Computed values

AsMg$_{3}$N (space group P4/mbm, #127)
functional: r2SCAN meta-GGA
volume: 14.9 Å³/atom

PdSbTi$_{6}$ (space group Pm$\bar{3}$, #200)
functional: r2SCAN meta-GGA
volume: 16.8 Å³/atom

chalcopyrite copper indium diselenide (space group I$\bar{4}$2d, #122)
functional: PET-MAD-S 1.6 (machine-learned potential)
volume: 24.6 Å³/atom
experiment: volume = 24.30 Å³/atom (293 K, diffraction)

LaMg$_{2}$Zn$_{2}$ (space group I4/mmm, #139), biaxially strained by -1% in the (110) plane
functional: r²SCAN+SOC
volume: 22.7 Å³/atom